{"compound": "WS2", "space_group": "P-6m2", "experiment": "WS2 (single layer, P63/mmc): hole mass = 0.4 m_e (monolayer, film, 110 K, ARPES)", "method": "r2SCAN+rVV10", "electron effective mass m_n* (density of states) [m_e]": 2.3, "effective density of states for electrons at T = 300 K [cm⁻³]": 8.9e+19, "CB1–CB2 separation [eV]": 0.79, "m_h* [m_e]": 0.88, "effective hole mass for density of states calculations [m_e]": 0.91, "N_v at 300 K [cm⁻³]": 2.2e+19}
{"compound": "monoclinic Tl3YBi2S6", "space_group": "C2/m, No. 12", "method": "r2SCAN+rVV10", "electron effective mass m_n* (density of states) [m_e]": 0.38, "effective density of states for electrons at T = 300 K [cm⁻³]": 6e+18, "CB1–CB2 separation [eV]": 0.95, "m_h* [m_e]": 0.88, "effective hole mass for density of states calculations [m_e]": 0.93, "N_v at 300 K [cm⁻³]": 2.3e+19}
{"compound": "Y2RhSn", "space_group": "P21/m", "method": "GGA-PBEsol", "Debye temperature Θ_D from the average sound velocity [K]": 238.2}
{"compound": "tetragonal Ti2TaPtN", "space_group": "P4/mmm, No. 123", "method": "r²SCAN", "electronic density of states N(E_F) with SO coupling [per eV per atom]": 0.53, "E_coh with spin-orbit coupling [eV/atom]": 6.50}
{"compound": "monoclinic Y4Al2S", "space_group": "C2/m, No. 12", "method": "r²SCAN", "shear modulus [GPa]": 35.4, "Young's modulus (Y) [GPa]": 90.2, "Poisson's ratio": 0.27, "calculated density [g/cm³]": 4.10, "incompressibility K [GPa]": 65.1, "universal anisotropic index": 2.6}
{"compound": "SrAuCrTe3", "space_group": "P21/m", "method": "r2SCAN+rVV10", "K/μ": 2.21, "longitudinal sound velocity [km s⁻¹]": 3.07, "transverse speed of sound [km s⁻¹]": 1.63, "mean acoustic wave velocity [km s⁻¹]": 1.82, "Debye temperature (Θ_D) [K]": 181, "κ_L,min [W/mK]": 0.39}
{"compound": "monoclinic RbKMn2Br6", "space_group": "C2/c, No. 15", "method": "r2SCAN+U+rVV10", "mean atoms-in-molecules (AIM) charge on Rb [e]": 0.86, "mean atoms-in-molecules (AIM) charge on K [e]": 0.84, "mean atoms-in-molecules (AIM) charge on Mn [e]": 1.32, "mean atoms-in-molecules (AIM) charge on Br [e]": -0.72}
{"compound": "monoclinic Ba2Cu(BO3)2", "space_group": "C2/m, No. 12", "system": "at 600 K", "method": "r²SCAN", "phonon thermal conductivity [W/mK]": 1.7, "k_L (no isotope scattering) [W/mK]": 1.7, "phonon thermal conductivity for a grain size of 100 nm [W/mK]": 1.5, "phonon thermal diffusivity D_ph [mm²/s]": 0.65, "isochoric heat capacity Cv [MJ/(m³ K)]": 2.65, "heat-capacity-weighted anharmonic linewidth-to-frequency ratio in percent": 6.3}
{"compound": "Fm-3m LiBr(100) on F-43m ThNiSn(110), fit 2", "method": "r2SCAN+rVV10 with HSE06 band edges", "VBO (LiBr relative to ThNiSn) [eV]": -3.69, "CBO (LiBr relative to ThNiSn) [eV]": 2.21}
{"compound": "tetragonal Sc4Pt", "space_group": "I4/m, No. 87", "method": "r²SCAN", "per-atom electron population of the occupied Sc(3d) states": 1.9, "E_F-referenced center of mass of the occupied Sc 3d partial DOS [eV]": -1.46, "per-atom electron population of the occupied Pt(5d) states": 9.0, "E_F-referenced center of mass of the occupied Pt 5d partial DOS [eV]": -4.08}
{"compound": "tetragonal RaBe2N2", "space_group": "I4/mcm, No. 140", "method": "r²SCAN", "mean atoms-in-molecules (AIM) charge on Ra [e]": 1.44, "mean atoms-in-molecules (AIM) charge on Be [e]": 1.69, "mean atoms-in-molecules (AIM) charge on N [e]": -2.41}
{"compound": "orthorhombic MnAuSe2", "space_group": "Ibam, No. 72", "method": "r2SCAN+rVV10", "product of resistivity and electron mean free path along the least favourable axis [×10⁻¹⁶ Ω m²]": 490}
{"compound": "BN(110) [F-43m] on top of C(110) [Fd-3m]", "method": "r2SCAN+rVV10", "work of separation (WoS) [J/m^2]": 7.77, "closest approach of atoms across the junction [Å]": 1.52, "interfacial dipole step Δ_dip [eV]": -0.79}
{"compound": "Ti2Ge", "space_group": "P-62m", "method": "the RPA on formation and cohesion (on r2SCAN's orbitals)", "remark": "from hcp Ti", "compound formation energy from RPA total energies [eV/atom]": -0.65}
{"compound": "cubic Mn2IrIn", "space_group": "F-43m, No. 216", "method": "r2SCAN+rVV10", "remark": "not the ground state", "average DOS within approximately ±0.2 eV of the Fermi level [states/eV per atom]": 0.272, "average Fermi velocity [10⁵ m/s]": 6.432, "degree of spin polarisation around E_F [%]": 47.95, "largest local spin magnetic moment μ_spin [μ_B]": 4.084}
{"compound": "Ba2Sr2Bi2O", "space_group": "I4/mmm", "method": "r2SCAN+rVV10", "magnitude of e²qQ/h at the Sr site [MHz]": 68.2, "highest ν_NQR(Sr) [MHz]": 11.4, "bismuth electric field gradient (V_zz) [×10²¹ V/m²]": -0.29, "asymmetry parameter η of the Bi EFG tensor": 0.00, "magnitude of e²qQ/h at the Bi site [MHz]": 3.00, "highest ν_NQR(Bi) [MHz]": 0.500}